Computed values

r²SCAN gives BaMg<sub>4</sub>Ag<sub>2</sub>Au [R-3m, no. 166] a ρ × λ (worst axis) of 33.6 ×10⁻¹⁶ Ω m² and a transport spin polarization P<sub>t</sub> of 10 %. Experimentally, InPS4 (I-4) has a band gap of 3.44 eV and a density of 3.177 g/cm³ (tetragonal, calculated from X-ray cell). HSEsol predicts that InPS<sub>4</sub> [I-4, no. 82] has a theoretical minimum vertical gap between the valence and conduction bands of 3.63 eV, a theoretical band gap including spin-orbit coupling of 3.50 eV, a density of 3.17 g cm⁻³ and a signed distance to the hull of all other phases (positive above) of -9 meV per atom. HSE06 + spin-orbit coupling predicts that holes in LaBiOSe2 [P4/nmm] has a (S²σ/τ)_max at T = 300 K of 19 ×10¹⁰ W/(m K² s), a (S²σ/τ)_max at T = 600 K of 47 ×10¹⁰ W/(m K² s) and a (S²σ/τ)_max at T = 900 K of 78 ×10¹⁰ W/(m K² s). r2SCAN+rVV10 predicts that PtC<sub>2</sub>N<sub>2</sub>H<sub>8</sub>Cl<sub>2</sub> [P-1, no. 2] has an effective mass of electrons of 2.80 m_0.